DFT results

When LaScB12 [P4/mmm, tetragonal] is calculated with r2SCAN meta-GGA, the ρλ product along the least favorable axis is 23.9 ×10⁻¹⁶ Ω m².
When molybdenum dibromide dioxide [Cc, monoclinic] is calculated with r2SCAN+rVV10 and r2SCAN, the average LO phonon energy is 64 meV.
We ran r2SCAN meta-GGA on Sr2Zn2O2SeS [P3m1, trigonal] and found that its principal EFG component Vzz at the Se site is -7.39 ×10²¹ V/m², its EFG asymmetry parameter η at the Se site is 0.00, its principal EFG component Vzz at the S site is -6.24 ×10²¹ V/m², its EFG asymmetry parameter η at the S site is 0.00, its magnitude of CQ(S) is 10.5 MHz and its highest ν_NQR(S) is 5.23 MHz.
We ran r2SCAN meta-GGA on Ba3Pt3Zn2 [Cmcm, orthorhombic] and found that its ħω_p is 2.37 eV, its RMS Fermi velocity is 3.70 ×10⁵ m/s, its ρ0λ product is 34.5 ×10⁻¹⁶ Ω m², its smallest intraband plasma frequency is 2.12 eV, its maximum plasma frequency is 2.53 eV and its product of resistivity and electron mean free path along the most favourable axis is 31.7 ×10⁻¹⁶ Ω m².
When YMg4In2 [P42/mnm, tetragonal] is calculated with r2SCAN meta-GGA (remark: elastically unstable), the D_calc is 4.10 g/cm³.
When the Cl-O pair (Cl_O–O_i) in monoclinic zirconia [P21/c, monoclinic] is calculated with r2SCAN meta-GGA (remark: Cl_O–O_i(0) has rearranged away from the named sites), the metastable ε(+/0) − Ev is 1.64 eV and the metastable ε(0/-) − Ev is 1.04 eV.
We ran r2SCAN+rVV10 on Mo(110) on a S-ended Ti2SC(0001) (211 MAX structure) substrate and found that its work of separation is 3.18 J/m^2, its work of adhesion (limited to the metal's work of cohesion) is 3.18 J/m^2, its contact angle θ is 93 ° and its interfacial separation is 1.91 angstrom.
When Na4CP2O7·2H2O [P-4, tetragonal] is calculated with r2SCAN+rVV10, the compression modulus is 42 GPa.
We ran r2SCAN meta-GGA on TaFeCoSn [F-43m, cubic] and found that its mean Bader atomic volume of tantalum is 14.3 Å³, its mean Bader atomic volume of iron is 13.2 Å³, its mean Bader atomic volume of cobalt is 13.1 Å³ and its mean Bader atomic volume of tin is 16.9 Å³.
We ran r2SCAN+rVV10 on Cs2MgZn2Se4 [C2/m] and found that its hole effective mass at 15° from [10−1] is 0.70 mₑ, its b-axis hole effective mass is 1.4 mₑ and its hole effective mass at 21° from [101] is 2.0 mₑ.
We ran HSE06 hybrid DFT on Y2Ir2Sn [C2/c, monoclinic] and found that its theoretical E_gap is 0.00 eV.
We ran r2SCAN+rVV10 on Li2In2GeSe6 [Cc, monoclinic] and found that its elastic tensor component C44 is 14.2 GPa, its elastic tensor component C55 is 17.6 GPa, its elastic tensor component C66 is 17.3 GPa, its elastic tensor component C15 is -3.8 GPa, its elastic tensor component C25 is -1.9 GPa and its elastic tensor component C35 is -2.9 GPa.
When scandium dioxide [C2/m, monoclinic] (at 600 K) is calculated with r2SCAN meta-GGA, the lattice thermal conductivity (kL) is 11 W m-1 K-1, the lattice thermal conductivity κ_pure of isotopically pure material is 11 W m-1 K-1, the lattice thermal conductivity including grain-boundary scattering (100 nm grains) is 8.9 W m-1 K-1, the lattice thermal diffusivity (D_lat) is 3.0 mm²/s, the CV/V is 3.60 MJ/(m³ K) and the heat-capacity-weighted anharmonic phonon linewidth as a percentage of frequency is 2.1.
We ran DFT-LDA on CsOsF6 [R-3m] (+3.6% shear strain between [1-100] and [11-20]) (remark: without LO-TO splitting) and found that its top zone-centre optical mode is 684 1/cm.
When amorphous Si0.82Ca0.18Ox is calculated with r2SCAN with HSE06's shift (remark: a learned potential made the glass), the theoretical band gap energy by the Tauc method is 6.974 eV and the refractive index at 633 nm is 1.523.
We ran r2SCAN meta-GGA on the (10-10) surface of Mn4FeGa3 [P-31m] and found that its γ_surf is 1.53 J/m^2.
When Sc2Mo3N6 [P63/mcm, hexagonal] is calculated with r2SCAN meta-GGA, the V/N is 10.8 Å³ per atom.
When HgTl2Cl2 [I4/mmm, tetragonal] is calculated with OFR2, the V/N is 34.2 Å³ per atom.
When CaAlOsO6 [P-31c] is calculated with r2SCAN meta-GGA, the V/N is 12.1 Å³ per atom.
We ran r2SCAN meta-GGA on ordered Pt2Ge0.5Si0.5 [P4mm, tetragonal] and found that its formation enthalpy is -0.45 eV per atom.
We ran r2SCAN+rVV10 on F-43m CuBr(100) on F-43m AlP(100), lattice match 2 and found that its shortest interatomic distance across the interface is 2.16 angstrom.
We ran r2SCAN meta-GGA on Ti4GaAlC2 [P-6m2] and found that its average partial charge on titanium by Bader partitioning is 1.48 e, its average partial charge on gallium by Bader partitioning is -0.95 e, its average partial charge on aluminum by Bader partitioning is -0.83 e and its average partial charge on carbon by Bader partitioning is -2.07 e.
When YSc2GaC [P4/mmm, tetragonal] is calculated with r2SCAN meta-GGA, the elastic tensor component C11 is 222 GPa, the elastic tensor component C12 is 47.9 GPa, the elastic tensor component C13 is 29.8 GPa, the elastic tensor component C33 is 225 GPa, the elastic tensor component C44 is 71.1 GPa and the elastic tensor component C66 is 89.6 GPa.
In the lab, Na2CaV4O12 (P4/nbm) shows a band gap of 2.92 eV (powder). When Na2CaV4O12 [P4/nbm] is calculated with r2SCAN meta-GGA, the r2SCAN gap without SOC is 3.25 eV.
When LiHoS2 [R-3m, rhombohedral] is calculated with r2SCAN meta-GGA, the ratio of bulk modulus to shear modulus is 1.62, the vl is 4.44 km s⁻¹, the S-wave velocity VS is 2.58 km s⁻¹, the mean sound velocity vm is 2.86 km s⁻¹, the T_Debye is 313 K and the minimum phonon thermal conductivity is 0.72 W m-1 K-1.
We ran r2SCAN meta-GGA on MgGa2Al2 [C2/c, monoclinic] and found that its magnitude of CQ(Al) is 2.11 MHz and its highest ν_NQR(Al) is 0.611 MHz.
We ran r2SCAN meta-GGA on Ba4Mg(CN2)4F2 [P21/c] and found that its vibrational frequency with the highest IR intensity is 2079 1/cm, its intensity of the strongest IR band is 3295 km/mol, its total infrared intensity is 13785 km/mol and its highest infrared-active longitudinal optical mode frequency is 2135 1/cm.
When Cs3UF7 [Cm, monoclinic] is calculated with HSE06 hybrid DFT, the magnitude of the largest U magnetic moment within atomic spheres is 1.67 Bohr magnetons.
When BaMg5 [P6/mmm, hexagonal] is calculated with r2SCAN meta-GGA, the elastic tensor component C11 is 49.7 GPa, the elastic tensor component C12 is 19.5 GPa, the elastic tensor component C13 is 13.6 GPa, the elastic tensor component C33 is 70.2 GPa and the elastic tensor component C44 is 23.3 GPa.
We ran r2SCAN meta-GGA on MgZn2-type ScFe2 and found that its average partial charge on scandium by Bader partitioning is 1.42 e and its average partial charge on iron by Bader partitioning is -0.71 e.
When HfNiAuAl [P-3m1, trigonal] is calculated with r2SCAN meta-GGA, the shortest Hf–Ni bond length is 2.52 angstrom, the shortest Ni–Al bond length is 2.53 angstrom and the shortest Au–Al bond length is 2.59 angstrom.
When BaTi4V6O24 [R-3] is calculated with r2SCAN+U, the V/N is 15.2 Å³ per atom.